Computed values

crystal, symmetry, case, theory, result, experiment
CaLaSi4, I-4m2, -, r2SCAN meta-GGA, energy above hull 0.0 meV/atom; cohesive energy 4.68 eV/atom; states at Fermi level 0.31 per eV per atom; unenhanced Sommerfeld coefficient 4.32 mJ/(mol K²); density 3.77 g/cm³, -
YSbSe4, Pmn21, -, "PET-MAD, harmonic, on a structure that the potential relaxed and DFT didn't", ratio of the lowest phonon gap's upper edge to its lower (1 if there is no gap) by a learned potential 1.05; zero-point energy by a learned potential 23.1 meV per atom; vibrational entropy at 298 K by a learned potential 250.8 J/(mol K), -
Zr2AuZn6, P-3m1, -, r2SCAN meta-GGA, energy above hull 60 meV/atom; cohesive energy 2.91 eV/atom; states at Fermi level 0.53 per eV per atom; unenhanced Sommerfeld coefficient 11.16 mJ/(mol K²); density 8.73 g/cm³; formation energy with spin-orbit coupling -0.297 eV/atom, -
MgFePt6, P4/mmm, -, r2SCAN meta-GGA, energy above hull 0.0 meV/atom; cohesive energy 5.53 eV/atom; states at Fermi level 0.75 per eV per atom; unenhanced Sommerfeld coefficient 14.08 mJ/(mol K²); density 17.41 g/cm³; formation energy with spin-orbit coupling -0.446 eV/atom, -
Ca2Ag5Zn4, Immm, -, r2SCAN meta-GGA, energy above hull 76 meV/atom; cohesive energy 2.37 eV/atom; states at Fermi level 0.32 per eV per atom; unenhanced Sommerfeld coefficient 8.4 mJ/(mol K²); density 6.70 g/cm³, -
Pd3Al, R-3m, -, PBEsol+DMFT, electronic heat capacity coefficient γ 6.060 mJ/(mol K²), -
Y4GePSe2, P2/m, -, r2SCAN meta-GGA, energy above hull 0.0 meV/atom; cohesive energy 5.45 eV/atom; states at Fermi level 0.22 per eV per atom; unenhanced Sommerfeld coefficient 4.16 mJ/(mol K²); density 5.28 g/cm³, -
Na5WSbSe8, C2, element: Na, "a learned potential, harmonic, at constant volume, without any electrons' part, on a structure that the potential relaxed and DFT didn't", harmonic heat capacity at 298 K by a learned potential 358 J/(mol K), -
Ba3Sb2O6, P-1, -, r2SCAN meta-GGA, isochoric heat capacity (50 K) 86 J/(mol K); isochoric heat capacity (100 K) 150 J/(mol K); isochoric heat capacity (200 K) 208 J/(mol K); isochoric heat capacity (298 K) 235 J/(mol K); isochoric heat capacity (600 K) 262 J/(mol K); isochoric heat capacity (1000 K) 270 J/(mol K), -
CaRh6SiSb3, P-6m2, -, r2SCAN meta-GGA, energy above hull 0.0 meV/atom; cohesive energy 4.99 eV/atom; states at Fermi level 0.38 per eV per atom; unenhanced Sommerfeld coefficient 9.8 mJ/(mol K²); density 9.30 g/cm³; formation energy with spin-orbit coupling -0.707 eV/atom, -
CrNbSe5, P21/m, -, r2SCAN+rVV10, energy above hull 0.0 meV/atom; cohesive energy 4.20 eV/atom; states at Fermi level 0.23 per eV per atom; unenhanced Sommerfeld coefficient 3.85 mJ/(mol K²); density 5.92 g/cm³, -
BaAgInGa2, Imm2, -, r2SCAN meta-GGA, energy above hull 31 meV/atom; cohesive energy 3.02 eV/atom; states at Fermi level 0.39 per eV per atom; unenhanced Sommerfeld coefficient 4.60 mJ/(mol K²); density 6.74 g/cm³, -
CaScGe, P4/nmm, -, r2SCAN meta-GGA, energy above hull 38 meV/atom; cohesive energy 4.07 eV/atom; states at Fermi level 0.14 per eV per atom; unenhanced Sommerfeld coefficient 0.96 mJ/(mol K²); density 3.51 g/cm³, -
Li2MnPtO6, C2, -, r2SCAN meta-GGA, energy above hull 160 meV/atom; cohesive energy 4.29 eV/atom; states at Fermi level 0.22 per eV per atom; unenhanced Sommerfeld coefficient 5.2 mJ/(mol K²); density 5.73 g/cm³; formation energy with spin-orbit coupling -1.395 eV/atom, -
ZrCoZn2, Pmmn, -, r2SCAN meta-GGA, energy above hull 71 meV/atom; cohesive energy 3.56 eV/atom; states at Fermi level 0.59 per eV per atom; unenhanced Sommerfeld coefficient 5.60 mJ/(mol K²); density 7.66 g/cm³, -
In2VO4(AsO4), Amm2, -, "r2SCAN, harmonic", ratio of the lowest phonon gap's upper edge to its lower (1 if there is no gap) by r2SCAN 1.29; zero-point energy by r2SCAN 73.5 meV per atom; vibrational entropy at 298 K by r2SCAN 232 J/(mol K), -
FeZn5, Cmmm, -, r2SCAN meta-GGA, energy above hull 14 meV/atom; cohesive energy 2.01 eV/atom; states at Fermi level 0.25 per eV per atom; unenhanced Sommerfeld coefficient 3.54 mJ/(mol K²); density 7.91 g/cm³, -
Ti2NiGa2, P4/mbm, -, r2SCAN meta-GGA, energy above hull 94 meV/atom; cohesive energy 4.40 eV/atom; states at Fermi level 0.48 per eV per atom; unenhanced Sommerfeld coefficient 5.65 mJ/(mol K²); density 6.56 g/cm³, -
C40 NbSi2, -, -, r2SCAN meta-GGA, volume at 300 K 14.69 Å³/atom; density at 300 K 5.62 g/cm³; static bulk modulus 182 GPa; bulk modulus at 0 K 179 GPa; bulk modulus at 300 K 176 GPa; heat capacity at constant pressure at 300 K 66.0 J/(mol K), "volume = 14.60 Å³/atom (diffraction), density = 5.66 g/cm³ (C40), bulk modulus = 191.5 GPa (single crystal, resonant ultrasound spectroscopy), heat capacity = 64.6 J/(mol K) (298.15 K)"
Ba2Pd3Ag, R-3m, -, r2SCAN meta-GGA, energy above hull 39 meV/atom; cohesive energy 3.73 eV/atom; states at Fermi level 0.57 per eV per atom; unenhanced Sommerfeld coefficient 8.10 mJ/(mol K²); density 8.67 g/cm³, -
Y2Pd5Cu2Zn, P4/mbm, -, r2SCAN meta-GGA, energy above hull 51 meV/atom; cohesive energy 4.44 eV/atom; states at Fermi level 0.36 per eV per atom; unenhanced Sommerfeld coefficient 8.5 mJ/(mol K²); density 9.06 g/cm³, -
Ti2CuB3, Cmcm, -, "a learned potential, quasi-harmonic to first order, at constant pressure, on a structure that the potential relaxed and DFT didn't", heat capacity at constant pressure at 300 K by a learned potential 102.6 J/(mol K), -
FeCoPt, I4mm, -, r2SCAN meta-GGA, energy above hull 64 meV/atom; cohesive energy 5.23 eV/atom; states at Fermi level 0.54 per eV per atom; unenhanced Sommerfeld coefficient 3.81 mJ/(mol K²); density 13.27 g/cm³; formation energy with spin-orbit coupling -0.195 eV/atom, -
MoNi7, Fm-3m, (001) in-plane biaxial strain of -3%, PBEsol+DMFT, electronic heat capacity coefficient γ 30.136 mJ/(mol K²), -